First-principles data

When Be2CuGaTe4 in I-42m is calculated with r2SCAN, the calculated min. direct gap is 1.742 eV.
When Ge2As2O in Cmc2_1 is calculated with r2SCAN, the calculated min. direct gap is 1.292 eV.
We ran HSE06 on PdSnTeSe3 in P2_1 and found that its calculated min. direct gap is 0.845 eV.
When ordered Ba0.5Sr0.5Al2S2Se2 in C222 (at 6 GPa) is calculated with DD-RSH-CAM, the calculated min. direct gap is 4.860 eV.
In the lab, unstrained HfO2 (monoclinic, P21/c) shows a smallest direct gap of 5.61 eV (powder, 300 K, diffuse reflectance). When monoclinic HfO2 in P2_1/c (+3.38% shear strain between [001] and [010]) is calculated with GW (G0W0 from r2SCAN), the calculated min. direct gap is 5.924 eV.
When YAuOS in Cmme is calculated with evGW@r2SCAN, the calculated min. direct gap is 0.985 eV.
We ran ωB97X on SrHOI in P6_3mc and found that its calculated min. direct gap is 8.800 eV.
When Cs2TlVSe4 in I-42m is calculated with HSE06, the calculated min. direct gap is 2.547 eV.
We ran PBE0 on K4Na2SbBi in P-6m2 (-3.6% uniaxial strain along [1-100]) and found that its calculated min. direct gap is 1.173 eV.
When KAgZnS2 in P2/c (on the lattice of KAgCdS2) is calculated with DD-RSH-CAM, the calculated min. direct gap is 4.289 eV.
We ran GW (G0W0 from HSE06) on Al3PAs2 in I-4m2 and found that its calculated min. direct gap is 2.831 eV.
Experiment gives ZnSiP2 (I-42d) a smallest direct gap of 2.96 eV (298 K). When chalcopyrite-type ZnSiP2 is calculated with LDA, the calculated min. direct gap is 1.254 eV.